compound & space group & case & functional & remark & result & observed \\
\hline
R-3m PdCoO2(0001) deposited on Cmcm CaPtO3(110) & - & - & r²SCAN+rVV10 & - & shortest nearest-neighbor distance across the interface 1.91 Å; interfacial dipole shift -0.840 eV & - \\
La3Ge4 & Cmcm, orthorhombic & - & r²SCAN & - & La 5d projected DOS at the Fermi level (states/eV per La atom) 0.58; La 4f projected DOS at the Fermi level (states/eV per La atom) 0.042; Ge 4s projected DOS at the Fermi level (states/eV per Ge atom) 0.024; Ge 4p projected DOS at the Fermi level (states/eV per Ge atom) 0.19 & - \\
C8H8DyNO9 & P-1 & (101) surface, ending in O over O and H, from the bulk band edges & HSE06 & 4f levels left out & surface ionisation energy 6.55 eV & - \\
Sr6Pt2Au & P-31m & - & WC & doubtful: it includes the strain energy of another functional's geometry & E_f -0.58 eV/atom & - \\
NiCu2S3 & Imm2, orthorhombic & - & r²SCAN & - & Drude plasma frequency 2.90 eV; Fermi velocity v_F (rms) 2.80 ×10⁵ m/s; bulk resistivity × electron mean free path 17.9 ×10⁻¹⁶ Ω m²; lowest free-carrier plasma energy 2.44 eV; ω_p,max 3.12 eV; ρλ product along the best axis 16.6 ×10⁻¹⁶ Ω m² & - \\
NaSb & P2_1/c, monoclinic & - & r²SCAN+rVV10 & - & mean Bader atomic volume of sodium 10.6 Å³; mean Bader atomic volume of antimony 47.7 Å³ & - \\
V2OF5 & Pc, monoclinic & - & r²SCAN+U & - & 3d orbital population per V atom (occupied states) 2.9; occupied V 3d band centre relative to the VBM -3.14 eV; 2p orbital population per O atom (occupied states) 4.6; occupied O 2p band centre relative to the VBM -3.78 eV; 2p orbital population per F atom (occupied states) 5.6; occupied F 2p band centre relative to the VBM -4.99 eV & - \\
omeiite (OsAs2) & Pnnm, orthorhombic & temperature: 300, bands: hse06, carriers: electrons, doping: 19 & AMSET without the carriers' screening of phonons (r²SCAN's bands fitted to HSE06's, with spin-orbit coupling) & - & S (AMSET, n_e = 10¹⁹ cm⁻³, T = 300 K) -307 μV K⁻¹; n-type PF_max at 300 K calculated with AMSET 16.4 μW/(cm K²); n-type PF_max at 300 K (AMSET, best axis) 20.7 μW/(cm K²); n-type power factor anisotropy at 300 K (AMSET, best-axis peak over worst-axis value at the same doping) 1.8; peak n-type ZT at 300 K with an assumed lattice thermal conductivity 0.35 & - \\
Cs3B6H12Se4Br & P63mc & at 300 K & r²SCAN & - & ρc_v 1.32 MJ/(m³ K) & - \\
SnNi3Te5 & P2/m, monoclinic & - & r²SCAN & - & E_f -0.19 eV/atom & - \\
Cs2SF4Cl2 & I4/m, tetragonal & - & r²SCAN & - & V/N 28.0 Å³ per atom & - \\
KCdSbCl6 & P312 & - & optPBE-vdW & - & frequency of the lowest Γ-point optical mode (negative values denote imaginary frequencies) 22.93 cm⁻¹ & - \\
GaIrNb & P-6m2, hexagonal & - & r²SCAN & - & ε_1 at 633 nm 22; imaginary dielectric function ε_2(633 nm) 21 & - \\
Tl3CeCl7 & Cm & - & HSE06 & - & theoretical energy band gap 1.89 eV & - \\
RhIr2Pt & P4mm & - & r²SCAN & - & second-order elastic constant C11 598 GPa; second-order elastic constant C12 155 GPa; second-order elastic constant C13 225 GPa; second-order elastic constant C33 490 GPa; second-order elastic constant C44 179 GPa; second-order elastic constant C66 146 GPa & - \\
Cu3Pt4Cr & I4/mmm, tetragonal & - & r²SCAN & - & E_f -0.25 eV/atom & - \\
Zr3Mn2Si3 & Cmcm & - & r²SCAN & - & Zr 4d projected DOS at the Fermi level (states/eV per Zr atom) 0.45; Mn 3d projected DOS at the Fermi level (states/eV per Mn atom) 0.48; Si 3p projected DOS at the Fermi level (states/eV per Si atom) 0.091 & - \\
PtCuAg2O4 & P2/m, monoclinic & - & r²SCAN & - & average phonon frequency of the Ag atoms 98 cm⁻¹; average phonon frequency of the Cu atoms 208 cm⁻¹; average phonon frequency of the Pt atoms 206 cm⁻¹; average phonon frequency of the O atoms 474 cm⁻¹ & - \\
hafnium zirconate & P2_1, monoclinic & - & r²SCAN & signs depend on the cell's orientation & electronic contribution to the electro-optic coefficient r32 -0.88 pm/V; electronic contribution to the electro-optic coefficient r22 1.44 pm/V; electronic contribution to the electro-optic coefficient r12 -0.46 pm/V; electronic contribution to the electro-optic coefficient r43 -0.88 pm/V; electronic contribution to the electro-optic coefficient r61 -0.48 pm/V; electronic contribution to the electro-optic coefficient r63 -0.06 pm/V & - \\
ZrTl3Sb3S8 & R-3m, rhombohedral & - & r²SCAN+rVV10 & has imaginary modes & maximum imaginary frequency in the phonon spectrum (given as negative) -34 cm⁻¹; high-frequency edge of the phonon DOS 294 cm⁻¹ & - \\
Na2AmIO6 & R-3 & - & r²SCAN & - & magnetization M 0.60 μB/atom & - \\
BaSrAu2 & P4/mmm & - & MS-B86bl & doubtful & average band velocity magnitude at E_F 4.737 10⁵ m/s & - \\
InK2RbCl4 & P2/m, monoclinic & - & r²SCAN+rVV10 & - & shortest K–Cl bond length 3.10 Å; shortest In–Cl bond length 3.20 Å; shortest Rb–Cl bond length 3.23 Å & - \\
HgCd2MgTe4 & I-42m, tetragonal & Al substitutional on Hg (AlHg), 1 in 4 & MS0 & doubtful: it includes the strain energy of another functional's geometry & substitution energy E_sub 0.28 eV & - \\
CuCdSb2 & Amm2, orthorhombic & - & PBEsol & - & density of states within about 0.2 eV of the Fermi energy 0.330 states/eV per atom; average band velocity magnitude at E_F 9.748 10⁵ m/s; G_VRH 13.31 GPa; Young's modulus E in the Hill approximation 36.03 GPa; direction-averaged Drude plasma frequency 6.468 eV; direction-averaged ρλ 13.30 10⁻¹⁶ Ω m² & - \\
AlGaN2 & R3m, rhombohedral & +2% biaxial strain in the (10-10) plane & r²SCAN & - & frequency of the lowest Γ-point optical mode (negative values denote imaginary frequencies) 115.5 cm⁻¹; average ε_∞ 4.896; orientationally averaged refractive index in the long-wavelength limit 2.213 & Al0.5Ga0.5N (alloy, P63mc): electronic permittivity = 4.4 (film, in the basal plane, infrared ellipsometry) \\
GaIn2AsP2 & Cm, monoclinic & - & PBEsol & - & frequency of the lowest Γ-point optical mode (negative values denote imaginary frequencies) 35.48 cm⁻¹ & - \\
MgP2 & P4_32_12, tetragonal & Ge substitutional on P (GeP), site 8b at 0.2 0.72 0.44 & r²SCAN with HSE06 band edges & - & transition level ε(+/0) measured from the VBM 0.43 eV; transition level ε(+/0) measured down from the CBM 1.72 eV; transition level ε(0/-) measured from the VBM 1.18 eV; transition level ε(0/-) measured down from the CBM 0.98 eV & - \\
FrHg3F7 & C2/m & - & r²SCAN & - & V_zz at the Fr nucleus -29.2 ×10²¹ V/m²; francium electric field gradient (EFG) asymmetry parameter 0.75 & - \\
Cd8Te7S & P-42m, tetragonal & - & r²SCAN+rVV10 & - & V/N 33.5 Å³ per atom & - \\
Os4CeP12 & Im-3, cubic & - & HSEsol & in its own antiferromagnetic order & magnetization M 0.00 μB/atom & - \\
GeIr2O7 & P21/c & - & r²SCAN+rVV10 & - & mass density 8.99 g/cm³; energy relative to the most stable decomposition products 73 meV/atom; cohesive energy (E_coh) 5.02 eV/atom; density of states at the Fermi level 0.22 per eV per atom & - \\